Formula	Symmetry	System	experiment	Functional	Remark	Result
1L-phosphorene on a Ti(0001) electrode	-	-	-	r2SCAN+rVV10	the sheet didn't stay whole	unrelaxed separation energy per unit area 5.610 J m⁻²; out-of-plane spacing between the 2D layer and the electrode 1.742 angstrom; WF of the contact 4.571 eV; E_vac(with sheet) − E_vac(without sheet) -0.116 eV
ordered In0.5Ga0.5P0.5Sb0.5	R3m	-	-	r2SCAN	-	min. optical phonon freq. at Γ (imag. as negative) 32.28 cm^-1
palladium lead sulfide PdPbS4	C2/m	-	-	HSE06+D3(BJ)	-	computed electronic band gap 0.4 eV
scandium gallium iodide ScGaI4	C2/m	-	-	r2SCAN+rVV10	-	energy above the convex hull 60 meV per atom; energy of cohesion 3.20 eV atom⁻¹; crystal density 4.64 g/cm^3; ΔHf (incl. SOC) -1.006 eV atom⁻¹
zirconium nickel germanide ZrNi15Ge4	P4/mmm	-	-	r2SCAN	-	interband imaginary permittivity ε″ at 0.5 eV 39; interband imaginary permittivity ε″ at 0.75 eV 60; interband imaginary permittivity ε″ at 1 eV 53; interband imaginary permittivity ε″ at 1.25 eV 64; interband imaginary permittivity ε″ at 1.5 eV 53; interband imaginary permittivity ε″ at 2 eV 26
film of tetragonal CdGeAs2(100) on hexagonal AlN(0001)A	-	-	-	r2SCAN+rVV10 with HSE06 band edges	-	valence band lineup (CdGeAs2 measured from AlN) 2.53 eV; conduction band lineup (CdGeAs2 measured from AlN) -2.66 eV
Al3BP3As	Pmm2	(001) plane strained biaxially by +1.5%, remaining dimensions unchanged	-	PBEsol	-	min. optical phonon freq. at Γ (imag. as negative) 92.17 cm^-1
barium bismuth oxide BaBi2O6	P-31m	-	-	Meep, on r2SCAN with the gap of HSE06	-	wire-grid PER at 193 nm 12.8 dB; wire grid polarizer transmission (193 nm) 48 %
tungsten iron silicide WFeSi	Pnma	-	-	r2SCAN	-	principal component of the electric field gradient at the tungsten site -6.77 ×10²¹ V/m²; asymmetry parameter η of the W EFG tensor 0.32; principal component of the electric field gradient at the iron site 0.94 ×10²¹ V/m²; asymmetry parameter η of the Fe EFG tensor 0.87; principal component of the electric field gradient at the silicon site 0.67 ×10²¹ V/m²; asymmetry parameter η of the Si EFG tensor 0.35
indium aluminum tin fluoride InAlSnF6	Cm	mobile holes (h⁺)	-	r2SCAN+SOC	-	thermoelectric power (TEP) at 900 K with doping of 1e+18 per cubic centimetre 824 μV/K; thermoelectric power (TEP) at 900 K with doping of 1e+19 per cubic centimetre 626 μV/K; thermoelectric power (TEP) at 900 K with doping of 1e+20 per cubic centimetre 427 μV/K; thermoelectric power (TEP) at 900 K with doping of 1e+21 per cubic centimetre 225 μV/K
niobium arsenide NbAs	I41md	CB electrons	-	r2SCAN+SOC	The undoped crystal's own electrons and holes change the coefficient by 10 μV/K or more up to 10²⁰ per cm³ at 300 K, up to 10²¹ at 600 K and up to 10²¹ at 900 K, and the second set's often at heavier doping and lower temperature too. Those values hang on the overlap, and on giving electrons and holes the same relaxation time. r2SCAN can close a real gap. HSE06 gives these bands no gap	thermoelectric power (TEP) at 900 K with doping of 1e+18 per cubic centimetre -10 μV/K; thermoelectric power (TEP) at 900 K with doping of 1e+19 per cubic centimetre -11 μV/K; thermoelectric power (TEP) at 900 K with doping of 1e+20 per cubic centimetre -26 μV/K; thermoelectric power (TEP) at 900 K with doping of 1e+21 per cubic centimetre -93 μV/K
trirutile-type Ta2MgO6	-	-	band gap = 4.28 eV (absorption edge in optical transmission)	HSE06	-	computed electronic band gap 4.4 eV